HSE06 hybrid DFT gives ZrP2S6 in #84 a calculated direct gap Eg^dir of 2.83 eV.
HSE06 hybrid DFT gives BaAlON in #64 a calculated direct gap Eg^dir of 3.11 eV.
HSE06 hybrid DFT predicts that NpPuN3 in #12 has a calculated direct gap Eg^dir of 0.21 eV.
r2SCAN+rVV10 predicts that CsNaMg2P2 in #99 has a calculated direct gap Eg^dir of 1.60 eV.
Experiment gives LiGeSe2 (P-1) a band gap of 2.08 eV (UV-visible-NIR diffuse reflectance). HSE06 hybrid DFT predicts that LiGeSe2 in P21/c has a calculated direct gap Eg^dir of 2.34 eV and a calculated band gap with SOC of 2.24 eV.
In the lab, AgGaS2 (I-42d) shows a band gap of 2.76 eV (298 K) and a band gap of 2.75 eV (298 K). HSE06 hybrid DFT predicts that chalcopyrite AgGaS2 in #122 has a calculated direct gap Eg^dir of 2.29 eV and a calculated band gap with SOC of 2.28 eV.
r2SCAN+rVV10 predicts that Tl5PS4Br2 in #38 has a calculated direct gap Eg^dir of 1.63 eV and a calculated band gap with SOC of 1.42 eV.
r2SCAN+U+rVV10 predicts that Fe2Nb4O13 in C2/m has a calculated direct gap Eg^dir of 2.60 eV.
HSE06 hybrid DFT gives Pb2PtF8 in #12 a calculated direct gap Eg^dir of 3.58 eV, a calculated band gap with SOC of 3.37 eV and a calculated minimum direct band gap with spin-orbit coupling of 3.63 eV.
In experiments on InSe (R3m), the smallest direct gap is 1.35 eV (rhombohedral). revTPSS predicts that gamma-InSe in R3m (remark: it relaxed far from the starting structure) has a calculated direct gap Eg^dir of 1.65 eV.
r2SCAN+U gives CaCo(SO4)2 in #12 a calculated direct gap Eg^dir of 3.83 eV.
HSE06 hybrid DFT predicts that MnPdO6 in #1 has a calculated direct gap Eg^dir of 1.98 eV.